DFT results

In the lab, CdTe (F-43m) shows a volume of 34.01 Å³/atom (diffraction). We ran r2SCAN on rock-salt CdTe [No. 225] and found that its mean atomic volume is 28.1 A^3/atom.

We ran PBE+U on Mg2NiFeO4 [Cc] and found that its mean atomic volume is 9.8 A^3/atom.

Measurements on WN (P-6m2) find a volume of 10.23 Å³/atom (diffraction). When hexagonal WN [No. 187] is calculated with r2SCAN, the mean atomic volume is 10.2 A^3/atom.

We ran TPSS on BeBa2N2 [No. 139] and found that its mean atomic volume is 20.5 A^3/atom.

In experiments on BaF2 (Fm-3m) at ambient pressure, the volume is 19.86 Å³/atom (diffraction). When cubic BaF2 [No. 225] (under 10 GPa pressure) is calculated with PET-OMAD-S (machine-learned potential), the mean atomic volume is 17.2 A^3/atom.

When RhMgLiCl6 [No. 13] is calculated with r2SCAN, the mean atomic volume is 22.2 A^3/atom.

We ran r²SCAN+D4 on N2S5O3 [No. 1] (spin-unpolarized) and found that its mean atomic volume is 19.2 A^3/atom.

In the lab, CrLaAsO (P4/nmm) shows a volume of 18.34 Å³/atom (300 K, diffraction). When CrLaAsO [No. 129] is calculated with r2SCAN, the mean atomic volume is 18.9 A^3/atom.

When CaCsI3 [No. 221] is calculated with r²SCAN+rVV10, the mean atomic volume is 45.6 A^3/atom.

In experiments on NaVS2 (R3m), the volume is 16.98 Å³/atom (diffraction). When NaVS2 [R3m] is calculated with r2SCAN, the mean atomic volume is 18.2 A^3/atom.

When Al2Ru3Ce [No. 164] is calculated with r2SCAN, the mean atomic volume is 15.5 A^3/atom.

When Al3Ir [No. 194] ((0001)-plane biaxial strain: -3%) is calculated with r²SCAN+SOC, the mean atomic volume is 14.5 A^3/atom.

Experimentally, unstrained TaC (Fm-3m) has a volume of 11.04 Å³/atom (diffraction). We ran r2SCAN on rock-salt TaC ((001)-plane biaxial strain: +0.5%) and found that its mean atomic volume is 11.2 A^3/atom.

We ran PBE on NbTa [No. 221] and found that its mean atomic volume is 18.3 A^3/atom.

In experiments on PbI2 (R-3m), the volume is 41.84 Å³/atom (diffraction). When PbI2 [P63/mmc] is calculated with rev-vdW-DF2, the mean atomic volume is 42.0 A^3/atom.

In experiments on CaF2 (Fm-3m), the volume is 13.59 Å³/atom (diffraction). We ran RPBE on cubic CaF2 and found that its mean atomic volume is 14.7 A^3/atom.